| Compound | Symmetry | System | Method | Remark | Result | expt. |
|---|---|---|---|---|---|---|
| orthorhombic V3Ag | Cmmm | - | r²SCAN | - | wavelength of the dip in reflectivity 420 nm; R at the reflectance dip 52 % | - |
| orthorhombic PbSbO2Br | Cmcm | - | HSE | - | calculated bandgap energy 2.83 eV | PbSbO2Br (alloy, I4/mmm): band gap 2.67 eV (UV/Vis diffuse reflectance) |
| TiRh3Ga2 | Cmmm | - | r²SCAN | - | bare plasma frequency ωpl 4.00 eV; root-mean-square Fermi velocity 4.48 ×10⁵ m/s; product of resistivity and mean free path 14.5 ×10⁻¹⁶ Ω m²; minimum plasma energy ħω_p 2.43 eV; maximum Drude plasma frequency 5.85 eV; best-axis ρλ 6.91 ×10⁻¹⁶ Ω m² | - |
| orthorhombic Fe3Ta2Se8 | Pbam | - | r²SCAN | - | μ_Ta -0.20 Bohr magnetons | - |
| monoclinic PtVO2 | C2/m | - | r2SCAN+U | - | density ρ 9.56 g/cm3; E_hull (compound itself excluded from the hull) 197 meV/atom; D(EF) 0.39 per eV per atom | - |
| orthorhombic Ca2CoO4 | Immm | - | r2SCAN+U | - | CIE 1976 lightness 57; colour parameter a* -1; colour coordinate b* 6; chroma (C*ab) 6 | - |
| monoclinic Sb2Se3 | P21/c | - | r2SCAN+rVV10 | - | modulus of rigidity (G) 14 GPa; tensile modulus 34 GPa | - |
| orthorhombic ordered HfS0.5Se1.5 | Pmn21 | ultrathin sheet, 2 ML | HISS | doubtful | surface electron affinity 4.89 eV | - |
| gamma-CuI | F-43m | - | PBEsol, with HSE06's band energies | - | hole transport relaxation time τh 41 fs; mobility of holes along the most favourable axis, computed using full matrix elements 110 cm2/V·s; magnitude of the Seebeck coefficient at a hole concentration of 10¹⁸ cm⁻³ in that model 470 uV/K; m*_DOS,h (HSE06 bands) 0.98 m₀; μ(m*_DOS/m0)^(3/2) for electrons 46 cm2/V·s; product of the hole mobility and the 3/2 power of the relative DOS effective mass 110 cm2/V·s | - |
| tetragonal TaAlC2 | P4/mmm | with the lattice vectors of HfAlC2 | GGA-PBEsol | without LO-TO splitting | highest phonon wavenumber at q = 0 (without LO–TO splitting) 560 1/cm | - |
| monoclinic BaY2F8 | C2/m | - | r²SCAN | - | cell volume per atom 14.0 Å^3/atom | - |
| monoclinic Bi10Mo3O24 | C2 | - | r²SCAN | - | elastic stiffness constant C11 127 GPa; elastic stiffness constant C12 36.5 GPa; elastic stiffness constant C13 45.4 GPa; elastic stiffness constant C22 104 GPa; elastic stiffness constant C23 39.7 GPa; elastic stiffness constant C33 89.1 GPa | - |
| orthorhombic Al2Sn2S5 | Pna21 | - | r²SCAN | - | Al 3p orbital occupancy per atom 1.6; Sn 5s orbital occupancy per atom 1.8; occupied Sn 5s band centre relative to the VBM -5.16 eV; Sn 5p orbital occupancy per atom 1.6; S 3p orbital occupancy per atom 4.7; occupied S 3p band centre relative to the VBM -2.76 eV | - |
| Dy2HfO5 | C2/c | - | r²SCAN | - | bulk modulus B0 134 GPa | - |
| tetragonal HfGa2Al | I-4m2 | - | r²SCAN | - | net magnetic moment μ 0.00 μB per atom | - |
| rhombohedral AgNi2RuO6 | R3 | - | r2SCAN+U | - | Ag 4d orbital occupancy per atom 9.3; occupied Ag 4d band centre relative to the VBM -3.79 eV; Ni 3d orbital occupancy per atom 8.2; occupied Ni 3d band centre relative to the VBM -2.98 eV; Ru 4d orbital occupancy per atom 5.6; occupied Ru 4d band centre relative to the VBM -4.41 eV | - |